cubic rubidium tetrahydroborate [F-43m] / vdW-DF3-opt2 / formation energy per atom -0.42 eV/atom; vs observed: RbBH4 (face-centred cubic, Fm-3m): formation enthalpy = -59 kcal/mol (298 K)
Mn₂FeSn₃ [Cmmm], cadmium-for-tin substitution (Cd_Sn) (site 1 of 2), site fraction 1/18 / GGA-PBEsol / DOS within ~0.4 eV of E_F 0.564 states/eV per atom / spin polarization near E_F -37.13 % / net spin magnetization integrated over the cell 36.7 μ_B / maximum local spin moment 2.482 μ_B
LiNbO3-type zinc metastannate [R3c], antisite tin on the zinc sublattice (Sn_Zn) / DD-RSH-CAM (remark: further charges may be stable) / E(2+/+) - E_VBM 4.32 eV / E_CBM - E(2+/+) 0.05 eV / E(+/0) - E_VBM 4.36 eV / E_CBM - E(+/0) 0.01 eV
CrB4 [Immm], (001) surface, ending in 2 B over Cr / r²SCAN / work function 5.95 eV
NaW₂O₅(AsO₄) [P2₁2₁2₁] / r²SCAN / m_e* 1.60 m_0
Sr₈InGa₂ [C2/m] / r²SCAN / principal EFG component V_zz at the In site 4.89 ×10²¹ V/m² / EFG asymmetry (In) 0.38 / absolute value of eQV_zz/h at the indium nucleus 91.3 MHz / highest-frequency In NQR line 15.0 MHz / principal EFG component V_zz at the Ga site -3.77 ×10²¹ V/m² / EFG asymmetry (Ga) 0.76
GaAlWO₆ [P-31c] / BEEF-vdW / frequency of the lowest Γ-point optical mode (negative values denote imaginary frequencies) 99.32 cm⁻¹
GaGeO₃ [P-31m] / r²SCAN / m_e* (∥ ab) 0.34 m_0 / c-axis electron effective mass 0.24 m_0
Pd3Hg [I4/mmm] / HSE / frequency of the lowest Γ-point optical mode (negative values denote imaginary frequencies) 115.5 cm⁻¹
Ni5Ga3Ge2 [Cmcm] / r²SCAN / bulk modulus B_0 162 GPa
BaBiO₂Cl [Cmcm] / r²SCAN / shear modulus 20.9 GPa / Young's modulus of elasticity 53.8 GPa / Poisson coefficient 0.29 / theoretical density 6.22 g/cm3 / inverse volume compressibility 38.9 GPa / universal anisotropy index (5G_V/G_R + K_V/K_R − 6) 1.2
WO₃ (tungsten(VI) oxide) [P-42₁m], +1.5% isotropic strain within the (001) plane / MACE-MPA-0 (machine-learned potential) (remark: doubtful) / frequency of the lowest Γ-point optical mode (negative values denote imaginary frequencies) 39.06 cm⁻¹
BaZrF6 [Cmme], K on Ba's site, in the growth that favours it most / r²SCAN with HSE06 band edges (remark: further charges may be stable) / defect formation energy ΔH_D,q (q = +1, E_F = E_V) 1.37 eV / defect formation energy ΔH_D,q (q = 0, E_F = E_V) 0.67 eV / defect formation energy ΔH_D,q (q = -1, E_F = E_V) 3.19 eV
B3P2As [Pmm2] / GGA-PBEsol / m_e* 0.30 m_0
AgC2O2 [P21/c] / r²SCAN+rVV10 / distance to the convex hull 432 meV/atom / atomisation energy per atom 5.26 eV/atom / theoretical density 4.61 g/cm3
ordered In₀.₅Ga₀.₅S₀.₂₅Se₀.₇₅ [P3m1], neutral native sulfur interstitial (Sᵢ), 48-atom simulation cell / HSE06+D3(BJ) / calculated widest gap in the density of states around E_F 1.588 eV / calculated HOMO-LUMO gap 1.588 eV
Cd2GeP4 [Pnma], P vacancy, site 4c at 0.1 0.25 0.96, in the growth that favours it most / r²SCAN with HSE06 band edges / defect formation energy ΔH_D,q (q = +1, E_F = E_V) 0.94 eV / defect formation energy ΔH_D,q (q = 0, E_F = E_V) 1.53 eV / defect formation energy ΔH_D,q (q = -1, E_F = E_V) 2.20 eV / defect formation energy ΔH_D,q (q = -2, E_F = E_V) 3.22 eV / defect formation energy ΔH_D,q (q = -3, E_F = E_V) 4.54 eV
CdTiO₃ (cadmium titanium oxide) [R3c], in the MgTiO₃ lattice / r²SCAN (remark: without LO-TO splitting) / maximum zone-center phonon frequency (no LO-TO splitting) 905 cm⁻¹; vs observed: unstrained CdTiO3 (R-3): highest zone-centre phonon = 694 cm⁻¹ (powder, Raman spectroscopy)
Pb2Ge3 [Imma] / HSE / DOS within ~0.2 eV of E_F 0.130 states/eV per atom
orthorhombic PtGe₂(110) deposited on cubic LaP(100) / r²SCAN+rVV10 with HSE06 band edges (remark: this method failed a lab check: a barrier's change between two metals on one substrate) / electron barrier height -0.353 eV / hole barrier height 0.427 eV
Pu3BiH3 [Pm-3n] / r²SCAN / CIELAB lightness L* 61 / color coordinate a* 5 / b* -4 / C* 6
YRu [P6₃/mmc] / HSE03 / frequency of the lowest Γ-point optical mode (negative values denote imaginary frequencies) 78.72 cm⁻¹
CaAl₂O₄ (monocalcium aluminate) [P2₁/m], Al_Ca + Ca_Al antisite pair, charge: 0 / r²SCAN / antisite pair formation energy (nearby sites) 4.54 eV
ZnAs2 [Pa-3] / GGA-PBEsol / DOS within ~0.4 eV of E_F 0.529 states/eV per atom
Na₈As₂Po [Immm] / r²SCAN+rVV10 / m_e* along b 0.10 m_0 / electron effective mass along [100] 0.11 m_0 / c-axis electron effective mass 0.12 m_0
Na₂ZnSiSe₄ [I-42m] / HSE / calculated smallest direct gap 3.046 eV
LaInGeS₄ [P2₁], n-type carriers / r²SCAN with spin–orbit coupling / thermoelectric power (TEP) at 600 K with doping of 1e+18 per cubic centimetre -650 uV/K / thermoelectric power (TEP) at 600 K with doping of 1e+19 per cubic centimetre -452 uV/K / thermoelectric power (TEP) at 600 K with doping of 1e+20 per cubic centimetre -256 uV/K / thermoelectric power (TEP) at 600 K with doping of 1e+21 per cubic centimetre -72 uV/K
scheelite strontium tungstate [I4₁/a] / r²SCAN / self-trapped electron level depth 2.00 eV / energy gain on self-trapping of an excess electron 0.87 eV / E_CBM − E_level for an electron self-trapped on tungsten 2.00 eV
cubic TiNiSn(110)/cubic BAs(110) interface / r²SCAN+rVV10 with HSE06 band edges / valence band step from BAs to TiNiSn -0.205 eV / conduction band step from BAs to TiNiSn -1.36 eV
(0001) ZnAl₄ surface [R-3m], differently terminated / r²SCAN / E_surf 0.95 J/m^2
NbSe₂Br₂ [C2/m], T = 300 K / r²SCAN+rVV10 / median v_g (heat carriers, lowest-κ direction) 1.2 km/s / τ_median of heat carriers along the axis of smallest κ 43 ps
La₂ScPt₄Si₃ [P-4m2] / r²SCAN / calculated bandgap energy 0.00 eV